According to r2SCAN, of the electrons alone, at long wavelengths, KPdTlAs2 (potassium palladium thallium arsenide) (space group #63) has a birefringence of 1.442 and a RI of 4.458.
According to r2SCAN+U, Mn2GeO6 (space group #136) has a density of 5.53 g/cc and a formation energy with respect to competing phases of 1 meV/atom.
When K (Im-3m) is measured, the plasma energy is 3.9 eV. When K (bcc, Im-3m) is measured, the plasma energy is 3.72 eV (optical). According to r2SCAN meta-GGA, hexagonal close-packed K has a density of electronic states g(E) within roughly 0.2 eV on either side of the Fermi level of 0.720 states/eV per atom, an average band velocity magnitude at EF of 8.443 10⁵ m/s, an unscreened plasma energy averaged over polarisation directions of 4.247 eV, an intraband plasma energy for polarisation parallel to the basal plane of 4.248 eV, an ωp ∥ c of 4.244 eV and a direction-averaged ρλ of 22.90 10⁻¹⁶ Ω m².
According to r2SCAN meta-GGA, Zn2C (zinc carbide) (space group #224) has a density of 5.38 g/cc, a formation energy with respect to competing phases of 556 meV/atom and an E_coh of 2.96 eV per atom.
When GeS (orthorhombic (GeS-type, Pnma)) is measured, the surface ionisation energy is 5.7 eV (photoemission). According to HSE06@PBE, the (11-20) surface of GeS (space group R3m) (5.6 Å film) has a surface IP of 4.94 eV.
At the r2SCAN meta-GGA level, NaScF4 (sodium scandium fluoride) (space group #15) shows a density of 3.10 g/cc, a formation energy with respect to competing phases of 37 meV/atom and an E_coh of 5.27 eV per atom.
At the r2SCAN with independent particles and G0W0's gap, where absorption reaches 1 per μm level, BaSbS3 (space group #14) (gap: G0W0, wavelength: 589, thickness: 500) (remark: by direct transitions alone, 0.07 eV above the indirect gap) shows an absorption onset (α = 1 μm⁻¹) of 3.40 eV.
According to r2SCAN meta-GGA, NbRuPd2 intermetallic (space group #123) has a modulus of rigidity of 108 GPa and a tensile modulus of 280 GPa.
At the GFN1-xTB (tight binding) level, InAl2P3 (indium aluminum phosphide) (space group #119) shows a volume of 23.1 Å3/atom.
According to r2SCAN meta-GGA, B2 MgSc (space group Pm-3m) has an electron-phonon coupling constant λ of 0.316 and a mean free path le of conduction electrons at 300 K of 5.409 nm.
When LiIn (Fd-3m) is measured, the density is 5.158 g/cm³ (single crystal, 293 K). At the r2SCAN meta-GGA level, LiIn (space group Fd-3m) shows a density of 5.08 g/cc, a formation energy with respect to competing phases of 12 meV/atom, an E_coh of 2.35 eV per atom and a total density of states (TDOS) at EF of 0.16 per eV per atom.
Measurements on RbMnCl3 (P63/mmc) find a density of 3.11 g/cm³ (hexagonal, single crystal). According to r2SCAN+rVV10, hexagonal RbMnCl3 (space group #194) has a density of 3.24 g/cc, a formation energy with respect to competing phases of -12 meV/atom and an E_coh of 3.63 eV per atom.
At the PBEsol+DMFT at 600 K level, Na5Lu3Fe2O10 (sodium lutetium iron oxide) (space group #12) (double counting: following, kelvin: 600) shows a magnetic-ion contribution to the states at the poorer edge of the DMFT gap (0 if there is no gap or a wide band sets it) of 38 %.
At the DFT (PBEsol) level, PbTe (lead telluride) (space group #225) (cell parameters taken from CaTe) shows a mean nearest-neighbor separation of 3.146 Å and a ⟨dNN⟩ (Pb site, 6-fold coordination) of 3.146 Å.
At the rev-vdW-DF2 level, LiSbS2 (space group #43) shows a density of 3.90 g/cc.
In the lab, unstrained ZnO (P63mc) shows a volume of 11.90 Å³/atom (293 K, diffraction). At the MACE-MPA-0+D3(BJ) (machine-learned potential) level, B3 ZnO (-4.5% strain applied along the [111] axis) shows a volume of 11.9 Å3/atom.